{"compound": "La2ScInO6", "space_group": "P21/c, No. 14", "method": "r2SCAN", "calculated derivative of the smallest direct gap with respect to ln V [eV]": -1.48, "B [GPa]": 163}
{"compound": "wurtzite AlSb", "method": "r2SCAN+rVV10", "calculated derivative of the smallest direct gap with respect to ln V [eV]": -2.79, "B [GPa]": 57.3, "experiment": "AlSb (F-43m): bulk modulus 58.2 GPa"}